Computed values

Q: What does DFT-PBEsol give for Lu1 Ni3 Si2 (P6/mmm) ((0001)-plane biaxial strain: +1.5%)?
A: The volume is 13.5 A^3/atom.

Q: What does DFT (r2SCAN) give for B2 Co2 Fe1 Pt1 (Fmm2)?
A: The volume is 9.8 A^3/atom.

Q: What does r2SCAN+rVV10 give for a random alloy of AgGaTeS (I-42d)?
A: The volume is 25.3 A^3/atom.

Q: What does r2SCAN+rVV10 give for Br5 Sr1 Tl1 Zn1 (C2/c)?
A: The volume is 35.0 A^3/atom.

Task: estimate the r2SCAN+rVV10 result for Ca1 I4 In1 (C2/m).
Answer: volume 39.0 A^3/atom

Q: What does DFT (r2SCAN) give for As2 Ba1 Ru1 Ti1 (I4̄m2)?
A: The volume is 22.0 A^3/atom.

Q: What does PET-OMat-S (machine-learned potential) give for Ag2 Rh3 Zn1 (P4/mmm)?
A: The volume is 15.2 A^3/atom.

Q: What does DFT (LDA) give for Ru3Ni (P4/mmm)?
A: The volume is 12.4 A^3/atom.

Task: estimate the DFT (r2SCAN) result for P2 Sr1 Zn2 (I4/mmm).
Answer: volume 20.0 A^3/atom

Q: What does DFT (r2SCAN) give for Al2 Ga1 N3 (P3m1)?
A: The volume is 10.7 A^3/atom.

Q: What does hybrid DFT (HSE06) give for Cr1 Mo2 Pt6 Zn3 (Cmmm) (remark: not the ground state)?
A: The volume is 14.7 A^3/atom.

Task: estimate the GFN1-xTB (tight binding) result for Al3 As5 Ga2 (Cm).
Answer: volume 22.6 A^3/atom

Q: What does r2SCAN+rVV10 give for F4 In1 O2 V1 (P2₁/m)?
A: The volume is 14.7 A^3/atom.

Q: What does EAM (force field) give for MoWAu10 (C2/m)?
A: The volume is 17.2 A^3/atom.

Task: estimate the DFT (r2SCAN) result for TiFe2Co5 (I4/mmm).
Answer: volume 11.7 A^3/atom

Task: estimate the DFT-PBEsol result for Hg5 Mg1 Se1 Te5 (P3m1) (-1.5% [11̄00] uniaxial strain).
Answer: volume 33.1 A^3/atom

Q: What does PET-OMat-S (machine-learned potential) give for Al1 Ga3 N3 Sb1 (Cm) ((001)-plane biaxial strain: +1.2%)?
A: The volume is 15.2 A^3/atom.

Q: What does r2SCAN+rVV10 give for Ba2 Cu1 (C2/m)?
A: The volume is 43.6 A^3/atom.

Q: What does r2SCAN+rVV10 give for Au7 In3 Pd8 (Cmmm)?
A: The volume is 16.4 A^3/atom.

Task: estimate the HSEsol+SOC result for Zn2InP2 (I4/mmm).
Answer: volume 19.0 A^3/atom

Q: What does DFT (r2SCAN) give for Au1 In1 Zr1 (F4̄3m)?
A: The volume is 22.6 A^3/atom.

Q: What does DFT (r2SCAN) give for I1 K1 Mo1 O6 (P2₁/c)?
A: The volume is 15.6 A^3/atom.

Q: What does hybrid DFT (HSE06) give for Au1 La2 Si2 Zn1 (P6̄m2)?
A: The volume is 23.1 A^3/atom.

As measured, As4 S4 (C2/c) has a volume of 25.21 Å³/atom (diffraction).
Q: What does r2SCAN+rVV10 give for As4 S4 (C2/c)?
A: The volume is 25.1 A^3/atom.

Task: estimate the DFT-PBEsol result for CuZnScSe3 (Cm).
Answer: volume 23.2 A^3/atom

Task: estimate the hybrid DFT (HSE06) result for YCoO3 (Pnma).
Answer: volume 10.1 A^3/atom

Q: What does r2SCAN+D3(BJ) give for Br1 Li1 O2 (P4₂/ncm) ((001)-plane biaxial strain: -2.4%)?
A: The volume is 13.7 A^3/atom.

Task: estimate the DFT (r2SCAN) result for Ce2 Cr1 Ni1 S5 (Cmc2₁).
Answer: volume 19.6 A^3/atom

In experiments on PbGe4O9 (P321), the volume is 12.78 Å³/atom (diffraction).
Task: estimate the DFT (r2SCAN) result for PbGe4O9 (P321).
Answer: volume 12.8 A^3/atom

Q: What does DFT (r2SCAN) give for Al1 Ti2 (Immm)?
A: The volume is 16.5 A^3/atom.

Q: What does DFT (r2SCAN) give for Ga1 N3 Sc1 Y1 (P3m1)?
A: The volume is 11.8 A^3/atom.

Q: What does DFT-PBEsol give for Al1 Cu2 Ta1 (P4mm)?
A: The volume is 13.7 A^3/atom.